DFT results

At the r2SCAN level, La3N11Si6 (#100) shows a theoretical smallest direct band-gap energy E_g,dir of 3.45 eV.
According to r2SCAN, BeCa2CrN4 (#82) has a theoretical smallest direct band-gap energy E_g,dir of 1.94 eV.
Measurements on PbBr2 (Pnma) find an optical gap of 3.93 eV (8 K, two-photon excitation spectroscopy). At the HSE06 level, orthorhombic lead(II) bromide shows a theoretical smallest direct band-gap energy E_g,dir of 4.18 eV.
According to r2SCAN, Rb2AgVSe4 (Fddd) has a theoretical smallest direct band-gap energy E_g,dir of 1.40 eV.